{"formula": "InAl4P3As2", "sg": "Imm2", "xc": "GGA-PBEsol", "formation energy [eV per atom]": -0.44}
{"formula": "CsLa2ZnTe4I", "sg": "I4/mcm", "xc": "r²SCAN", "formation energy [eV per atom]": -1.49}
{"formula": "Ag2CuPt2O6", "sg": "C2/m", "xc": "r²SCAN", "formation energy [eV per atom]": -0.51}
{"formula": "TiGeO4", "sg": "P2_1/c", "xc": "SCAN", "remark": "doubtful: it includes the strain energy of another functional's geometry", "formation energy [eV per atom]": -2.59}
{"formula": "Cr2Ti4O11", "sg": "P-1", "xc": "r2SCAN+U", "formation energy [eV per atom]": -3.00}
{"formula": "AgZnBi", "sg": "C2/m", "xc": "r2SCAN+rVV10", "formation energy [eV per atom]": 0.08}
{"formula": "TaFe2P2", "sg": "P-3m1", "xc": "optPBE-vdW", "formation energy [eV per atom]": -0.55}
{"formula": "Sr3NiAu", "sg": "C2/m", "xc": "r2SCAN+rVV10", "formation energy [eV per atom]": -0.28}
{"formula": "C5H14AsF3O2P2", "sg": "P-1", "xc": "r2SCAN+rVV10", "formation energy [eV per atom]": -0.74}
{"formula": "CuRuBr6", "sg": "C2/m", "case": "isolated sheet, 1-layer slab", "xc": "r2SCAN+D3(BJ)", "formation energy [eV per atom]": -0.49}
{"formula": "V4SnC2Sb", "sg": "P-6m2", "xc": "r²SCAN", "formation energy [eV per atom]": -0.37}
{"formula": "Al3PAs2", "sg": "Immm", "xc": "r²SCAN", "formation energy [eV per atom]": -0.30}
{"formula": "SnGe2C", "sg": "P3m1", "xc": "mBEEF", "remark": "doubtful: it includes the strain energy of another functional's geometry", "formation energy [eV per atom]": 1.13}
{"formula": "La4AgIn3", "sg": "P4/mmm", "xc": "r²SCAN", "formation energy [eV per atom]": -0.55}
{"formula": "TiTeF8", "sg": "Pnma", "xc": "r2SCAN+rVV10", "formation energy [eV per atom]": -2.95}
{"formula": "Mg3HgZnTe5", "sg": "R3m", "xc": "HSE06", "formation energy [eV per atom]": -0.78}
{"formula": "BaGd2O4", "sg": "Pnma", "xc": "r²SCAN", "formation energy [eV per atom]": -3.48}
{"formula": "SnWO3", "sg": "R3m", "xc": "r2SCAN+rVV10", "formation energy [eV per atom]": -1.75}
{"formula": "LiSnBr3", "sg": "R3c", "xc": "r2SCAN+rVV10", "formation energy [eV per atom]": -1.17}
{"formula": "AgInSiSe4", "sg": "I-4", "xc": "r2SCAN+rVV10", "formation energy [eV per atom]": -0.52}
{"formula": "La2Ni3RhSi4", "sg": "P-4m2", "xc": "r²SCAN", "formation energy [eV per atom]": -0.86}
{"formula": "W2Co3PtNi2", "sg": "Pmm2", "xc": "MACE-MPA-0 (machine-learned potential)", "formation energy [eV per atom]": -0.02}
{"formula": "LiCa4Ag3", "sg": "Pmm2", "xc": "r²SCAN", "formation energy [eV per atom]": -0.23}
{"formula": "Al2PtPd", "sg": "P4/mmm", "xc": "SCAN", "formation energy [eV per atom]": -1.13}
{"formula": "Zr2ON2", "sg": "P1", "xc": "r²SCAN", "formation energy [eV per atom]": -2.40}
{"formula": "RaAm2Si2S8", "sg": "Cc", "xc": "r2SCAN+rVV10", "formation energy [eV per atom]": -1.54}
{"formula": "BaLa2Au", "sg": "P4mm", "xc": "optPBE-vdW", "formation energy [eV per atom]": -0.38}
{"formula": "Ba4Nb2O9", "sg": "P321", "xc": "r²SCAN", "formation energy [eV per atom]": -3.17}
{"formula": "Ba2LaTaO6", "sg": "P21/c", "xc": "r2SCAN+D3(BJ)-ATM", "remark": "doubtful: it includes the strain energy of another functional's geometry", "formation energy [eV per atom]": -3.41}
{"formula": "RaTcH9", "sg": "P6_3/mmc", "xc": "r²SCAN", "formation energy [eV per atom]": -0.28}
{"formula": "Y2Ni2Cd", "sg": "P4/mbm", "xc": "GGA-PBEsol", "formation energy [eV per atom]": -0.43}
{"formula": "Lu5Ge3", "sg": "P6_3/mcm", "observed": "formation enthalpy -745 kJ/mol (at 298 K)", "xc": "PET-OMat (a learned potential that was trained on PBE), at its own relaxed structure and not DFT's", "formation energy [eV per atom]": -0.79}